First-principles data

FeGe (space group Pnma) by DFT-r2SCAN => E_above_hull 113 meV atom⁻¹, cohesive energy 4.21 eV per atom, density of states at the Fermi energy 0.33 per eV per atom, unenhanced Sommerfeld coefficient γ 1.56 mJ/(mol K²), D_calc 7.72 g/cm3; vs experimental value: FeGe (P213): Sommerfeld coefficient 10.6 mJ/(mol K²) (at low temperatures, from the heat capacity, on single crystals)